Computed values

[r2SCAN] Hg2CdZnS4 (I-42m): ordinary index of refraction no (E ⊥ c) = 2.702, refractive index nc (E ∥ c) = 2.671
[r2SCAN] 27H-SiC (P3m1): ordinary index of refraction no (E ⊥ c) = 2.558, refractive index nc (E ∥ c) = 2.598 [experiment: SiC (hexagonal, P63mc): refractive index = 2.7305 (single crystal, at 435.8 nm, in the basal plane); SiC (phase not stated): refractive index = 2.691 (at 589 nm, along c)]
[r2SCAN] Tl2HgSiSe4 (I-42m, No. 121): ordinary index of refraction no (E ⊥ c) = 2.874, refractive index nc (E ∥ c) = 3.064
[r2SCAN] NaNbO3 (R3c, No. 161): ordinary index of refraction no (E ⊥ c) = 2.211, refractive index nc (E ∥ c) = 2.131
[r2SCAN] Lu15ScO24 (C2, No. 5): RI for light linearly polarised in the direction θ = 20° (from z), φ = 0° (from x) = 1.974, refractive index for light polarized along the b axis = 1.975, RI for light linearly polarised in the direction θ = 70° (from z), φ = 180° (from x) = 1.977
[r2SCAN] La2WO6 (Pmn2_1, No. 31): n (E ∥ a) = 2.081, refractive index for light polarized along the b axis = 2.064, refractive index nc (E ∥ c) = 2.084
[r²SCAN and r²SCAN+rVV10] LiI (P63mc): ordinary index of refraction no (E ⊥ c) = 1.749, refractive index nc (E ∥ c) = 1.757 [experiment: LiI (Fm-3m): refractive index = 1.906 (long-wavelength limit, n infinity), refractive index = 1.955 (at 589 nm, 298 K)]
[r2SCAN] MgTi2O5 (Cmc2_1, No. 36): n (E ∥ a) = 2.206, refractive index for light polarized along the b axis = 2.153, refractive index nc (E ∥ c) = 2.276 [experiment: MgTi2O5 (Cmcm): refractive index = 2.11 (at 589 nm, least principal value)]
[r²SCAN and r²SCAN+rVV10] SiP2S6 (R3, No. 146): ordinary index of refraction no (E ⊥ c) = 2.742, refractive index nc (E ∥ c) = 2.107
[r2SCAN] Mg3In2S6 (R3, No. 146): ordinary index of refraction no (E ⊥ c) = 2.122, refractive index nc (E ∥ c) = 2.119
[r²SCAN and r²SCAN+rVV10] La3SbS6 (Cmc2_1, No. 36): n (E ∥ a) = 2.489, refractive index for light polarized along the b axis = 2.648, refractive index nc (E ∥ c) = 2.783
[r2SCAN] ZnGa2Se2S2 (P1): RI for light linearly polarised in the direction θ = 80° (from z), φ = −177° (from x) = 2.450, RI for light linearly polarised in the direction θ = 77° (from z), φ = 91° (from x) = 2.466, RI for light linearly polarised in the direction θ = 17° (from z), φ = −50° (from x) = 2.499
[r2SCAN] Cd2SeS (I-42d): ordinary index of refraction no (E ⊥ c) = 2.446, refractive index nc (E ∥ c) = 2.451 [experiment: Cd2SeS (alloy, P63mc): refractive index = 2.35 (film, transmission)]
[r2SCAN] Y3WO6(BO3) (P6_3, No. 173): ordinary index of refraction no (E ⊥ c) = 2.013, refractive index nc (E ∥ c) = 2.041
[r2SCAN] Cd5Te4S (R3m, No. 160): ordinary index of refraction no (E ⊥ c) = 2.696, refractive index nc (E ∥ c) = 2.706
[r²SCAN and r²SCAN+rVV10] MgSnAsP (I2_12_12_1, No. 24): n (E ∥ a) = 2.941, refractive index for light polarized along the b axis = 2.935, refractive index nc (E ∥ c) = 3.041